Calculated properties

When HgGaAlSeTe3 (P1) is calculated with HSE06, the density is 5.765 g/cm³, the mean distance to the nearest neighbour is 2.558 Å, the lattice constant a is 6.108 Å, the lattice constant b is 6.142 Å, the lattice constant c is 7.207 Å and the mean distance from the Ga site to its 4 nearest neighbours is 2.589 Å.

We ran r2SCAN on Mg2In3AlO8 (R-3m) and found that its density is 5.434 g/cm³, its mean distance to the nearest neighbour is 2.007 Å, its lattice constant a is 6.216 Å, its lattice constant c is 15.01 Å and its mean distance from the Mg site to its 4 nearest neighbours is 2.026 Å.

We ran r2SCAN on Cd2GdSn (P4/mmm, No. 123) and found that its density is 8.61 g/cm³, its energy above competing phases is -20 meV/atom, its cohesive energy is 2.80 eV/atom and its states at Fermi level is 0.32 per eV per atom.

When monoclinic Ge2In2O7 is calculated with r2SCAN, the density is 5.64 g/cm³, the energy above competing phases is 12 meV/atom and the cohesive energy is 4.75 eV/atom.

When FeHfB glass (atomic ratio Fe:Hf:B = 64:19:17) is calculated with r2SCAN (remark: a learned potential made the glass), the density is 9.543 g/cm³ and the formation energy is -0.042 eV/atom.

When Nb2O4Sr (Pbcm, No. 57) is calculated with r²SCAN+rVV10, the density is 6.02 g/cm³, the energy above competing phases is -23 meV/atom and the cohesive energy is 6.78 eV/atom.

We ran r²SCAN+rVV10 on Ag2CuO(SeO3) (Pc) and found that its density is 6.49 g/cm³, its energy above competing phases is 48 meV/atom and its cohesive energy is 3.67 eV/atom.

We ran r2SCAN on GaRhY (Pnma, No. 62) and found that its density is 7.68 g/cm³, its energy above competing phases is -44 meV/atom, its cohesive energy is 5.07 eV/atom and its states at Fermi level is 0.56 per eV per atom.

We ran r2SCAN on Ho2MgTe4 (Fd-3m) and found that its density is 5.90 g/cm³ and its energy above competing phases is 9 meV/atom.

We ran r2SCAN on CuGaZr4 (P4/mcc, No. 124) and found that its density is 6.96 g/cm³.

We ran r2SCAN on Cu2LiSi (Fm-3m, No. 225) and found that its density is 5.81 g/cm³, its energy above competing phases is 10 meV/atom, its cohesive energy is 3.72 eV/atom and its states at Fermi level is 0.22 per eV per atom.

When amorphous Si48B30Al14Sr8 oxide is calculated with r²SCAN+rVV10 (remark: a learned potential made the glass), the density is 2.448 g/cm³, the Young's modulus is 57.221 GPa, the mean coordination of the cations is 3.934, the mean bond length is 1.722 Å and the formation energy is -2.890 eV/atom.

We ran r2SCAN on chalcopyrite-type Sb2SnZn and found that its density is 5.627 g/cm³, its mean distance to the nearest neighbour is 2.693 Å, its lattice constant a is 6.311 Å, its lattice constant c is 12.67 Å and its mean distance from the Sb site to its 4 nearest neighbours is 2.740 Å. Experimentally, it has a density of 5.752 g/cm³ (chalcopyrite, X-ray) and a = 6.284, c = 12.556 Å (295 K, powder XRD).

When Pd9Sn2Ta (P4/mmm, No. 123) is calculated with r2SCAN, the density is 12.04 g/cm³, the energy above competing phases is 39 meV/atom, the cohesive energy is 4.74 eV/atom and the states at Fermi level is 0.45 per eV per atom.

When GeSbSe glass (atomic ratio Ge:Sb:Se = 31:16:53) is calculated with r²SCAN+rVV10 (remark: a learned potential made the glass), the density is 4.925 g/cm³, the Young's modulus is 23.731 GPa, the mean coordination is 2.817, the mean bond length is 2.536 Å and the formation energy is -0.141 eV/atom.

When amorphous Mo72Ti16Si12 is calculated with r2SCAN (remark: a learned potential made the glass), the density is 8.45 g/cm³.